Simulation summary

compound, symmetry, system, experiment, method, remark, result
Li2TlAg3Br6, C2/m, -, -, r2SCAN+rVV10 shifted to the HSE06 gap, -, nb(589 nm) 2.10; refractive index n at 43° from [100] (λ = 589 nm) 2.15; refractive index at 589 nm at 28° to the c axis 2.18
Nb2 P1 S10, No. 18, "Nb monovacancy, Wyckoff position 4c at (0.21, 0.75, 0.43)", -, DFT-HSE06, further charges may be stable, (-/0) level relative to the valence band maximum 0.82 eV; (-/0) level's depth below the conduction band minimum 1.54 eV; (2-/-) level relative to the valence band maximum 1.79 eV; (2-/-) level's depth below the conduction band minimum 0.57 eV
Sc3Ir2Cu, P-3m1, -, -, DFT-r2SCAN, -, volume 16.7 Å3/atom
Si2AsP, P-6m2, temperature: 300, -, Boltzmann equation in the hybrid HSE06+D3, -, "HSE06-BTE ⟨κl⟩ at 300 K 58.81 W/mK; LTC in the most thermally resistive direction at 300 K from the phonon Boltzmann equation at the HSE06 level 2.88 W/mK; lattice thermal conductivity anisotropy ratio κ_max/κ_min at 300 K (BTE, HSE06) 30.11; average phonon linewidth-to-frequency ratio at 300 K from the Boltzmann transport equation with HSE06 0.35 %; ratio of coherences' conductivity κC to total lattice thermal conductivity at 300 K (Boltzmann equation, HSE06) 0.10 %"
Ga5 Y2 Zn1, No. 107, -, -, DFT-r2SCAN, -, density ρ 6.48 g cm⁻³
Cu3 In2, No. 164, -, -, DFT-r2SCAN, -, density ρ 8.40 g cm⁻³; ΔE vs. competing phases 45 meV/atom; atomization energy per atom 3.30 eV per atom; Fermi-level density of states 0.23 per eV per atom
C7 Re2 Sc5, No. 65, -, -, DFT-r2SCAN, -, average QTAIM charge of Sc 1.68 e; average QTAIM charge of Re 0.55 e; average QTAIM charge of C -1.36 e
germanium selenide, No. 166, "2D form, 1 layer thick", "GeSe (Pnma): band gap = 1.26 eV (nanostructure, 4 layers, diffuse reflectance)", WC, -, computed VBM–CBM gap 2.23 eV
In2 S1 Sn1, No. 122, -, -, r2SCAN + SOC, "The undoped crystal's own electrons and holes change the coefficient by 10 μV/K or more up to 10¹⁹ per cm³ at 300 K, up to 10²⁰ at 600 K and up to 10²⁰ at 900 K, and the second set's often at heavier doping and lower temperature too. Those values, of which some even have their sign reversed, hang on the gap, and on giving electrons and holes the same relaxation time. r2SCAN can close a real gap. HSE06 gives these bands a gap of 0.25 eV", undoped electrical conductivity over relaxation time at 300 K 0.66 ×10¹⁸ per Ω m s; undoped electrical conductivity over relaxation time at 600 K 1.8 ×10¹⁸ per Ω m s; undoped electrical conductivity over relaxation time at 900 K 3.3 ×10¹⁸ per Ω m s
Sn (100)/ML antimonene contact, -, -, -, r2SCAN+rVV10, -, unrelaxed separation energy per unit area 0.452 J/m^2; interlayer distance 3.09 angstrom; work function Φ of the contact 4.17 eV; sheet-induced vacuum level shift 0.0152 eV
rhodium, No. 194, "biaxial ε∥ = -2%, (0001) plane", unstrained Rh (Fm-3m): volume = 13.75 Å³/atom (diffraction), DFT-r2SCAN, -, volume 13.4 Å3/atom
TaNi6Cu5, P2/m, -, -, DFT-r2SCAN, -, density of states at the Fermi energy 0.42 per eV per atom
Ba1 Cl5 Gd1, No. 15, T = 300 K, -, r2SCAN+rVV10, -, phonon frequency at 50% of cumulative κ_lat (grain size 100 nm) 48 cm-1; phonon frequency at 90% of cumulative κ_lat (grain size 100 nm) 164 cm-1
wurtzite gallium nitride, -, Li–Li complex (Li_Ga–Li_Ga), -, DFT-HSE06, the host may rearrange around Li_Ga–Li_Ga(0); shallow levels aren't counted, q_max (most positive stable charge) 0 e
VMoCo6, P4/mmm, -, -, DFT-r2SCAN, -, density of states at the Fermi energy 0.39 per eV per atom
khatyrkite (copper dialuminide), -, dilute Mo impurity, -, DFT-r2SCAN, it replaces Al, ΔH_sol at saturation 2.25 eV; ΔV on adding the solute -1.9 Å³ per solute atom